Calculated properties

[r2SCAN] Ca2NiSi2 (C2/m, #12): cell volume per atom = 20.1 Å³ per atom
[PBEsol] Ba2CaB2S6 (C2/m, #12): cell volume per atom = 23.3 Å³ per atom
[PBEsol] Cs2SnTeO6 (R3, #146): cell volume per atom = 19.2 Å³ per atom
[r2SCAN] NbVMnNi9 (R3m, #160): cell volume per atom = 11.4 Å³ per atom
[r2SCAN] CdZr2N (R3m, #160): cell volume per atom = 17.5 Å³ per atom
[r2SCAN] Mg8Ag6Al (R-3): cell volume per atom = 20.3 Å³ per atom
[r2SCAN+rVV10] Rb2Zn3S4 (Ibam): cell volume per atom = 23.4 Å³ per atom
[r2SCAN] Ti8NiSn2 (Cm, #8): cell volume per atom = 17.3 Å³ per atom
[r2SCAN] In2BiSe (R-3m): cell volume per atom = 27.9 Å³ per atom
[r2SCAN] Mg2In5 (P4/mbm, #127): cell volume per atom = 24.4 Å³ per atom
[SG4] K3AuS2 (R32, #155): cell volume per atom = 39.5 Å³ per atom
[r2SCAN] RbTlK2Cd2O4 (P4mm, #99), (2+2) SL: cell volume per atom = 22.3 Å³ per atom
[r2SCAN] TiIrSi (Pnma): cell volume per atom = 14.5 Å³ per atom
[PBEsol] BeHgS2 (Pmc21, #26): cell volume per atom = 18.9 Å³ per atom
[MACE-MPA-0 (machine-learned potential)] orthorhombic NiGe (Pnma): cell volume per atom = 13.7 Å³ per atom [measured: volume 13.40 Å³/atom (diffraction)]
[HSE06] BaYMn4P4 (P4/mmm, #123) (remark: doubtful): cell volume per atom = 19.8 Å³ per atom
[r2SCAN] NaAm3Ti2Sb2O14 (C2/m): cell volume per atom = 12.6 Å³ per atom
[r2SCAN+rVV10] LiBiTe2 (I41/amd, #141): cell volume per atom = 29.6 Å³ per atom
[r2SCAN+D3] Mn4Nb2O9 (P-3c1, #165) (remark: D3 may have made this false): cell volume per atom = 11.6 Å³ per atom [measured: volume 11.74 Å³/atom (diffraction)]
[r2SCAN+rVV10] NaNpBr5 (C2/c, #15): cell volume per atom = 33.6 Å³ per atom
[r2SCAN+rVV10] TiSnPtSe6 (P312, #149), at a pressure of 1.5 GPa: cell volume per atom = 23.1 Å³ per atom
[r2SCAN+rVV10] CuCd2GaTe4 (I-4, #82): cell volume per atom = 30.6 Å³ per atom
[r2SCAN] NiPd5 (P-6m2, #187): cell volume per atom = 14.4 Å³ per atom
[r2SCAN+rVV10] Li3LuAt6 (P312): cell volume per atom = 34.7 Å³ per atom
[HSE12s] NbVMo2 (Imm2, #44): cell volume per atom = 15.3 Å³ per atom
[optB88-vdW] rhombohedral barium titanate, uniaxial [11-20] strain of +1.5%: cell volume per atom = 13.4 Å³ per atom [measured: unstrained BaTiO3 (R3m): volume 12.84 Å³/atom (diffraction)]
[SevenNet-0 (machine-learned potential)] Ba4SeTe3 (Cmmm, #65), -1.6% biaxial strain parallel to (001): cell volume per atom = 41.1 Å³ per atom
[r2SCAN] CaY3Se4 (I4/mmm, #139): cell volume per atom = 24.2 Å³ per atom
[r2SCAN+rVV10] Tl2WBr8 (C2/m, #12): cell volume per atom = 34.8 Å³ per atom
[HSE06] Ba2CaMgCd2P2As2 (Cm, #8): cell volume per atom = 26.3 Å³ per atom
[r2SCAN] Ag2US3 (C2/m, #12): cell volume per atom = 23.0 Å³ per atom
[r2SCAN] Mn4Pt15Al (P4/mmm, #123): cell volume per atom = 14.9 Å³ per atom